Crystal	Space group	System	Functional	Result	experiment
low cristobalite (SiO$_2$)	-	-	r2SCAN+rVV10	mean atomic volume 13.5 Å3/atom	volume 14.27 Å³/atom (diffraction)
orthorhombic CsDyZnSe3	No. 63	at T = 300 K	r2SCAN+rVV10	lattice thermal conductivity κ$_L$ 1.5 W/m·K; monoisotopic lattice thermal conductivity 1.6 W/m·K; κ$_L$ at 100 nm grain size 1.2 W/m·K; lattice thermal diffusivity (D$_{lat}$) 1.1 mm²/s; isochoric heat capacity Cv 1.36 MJ/(m³ K); heat-capacity-weighted mean anharmonic linewidth relative to frequency (%) 1.9	-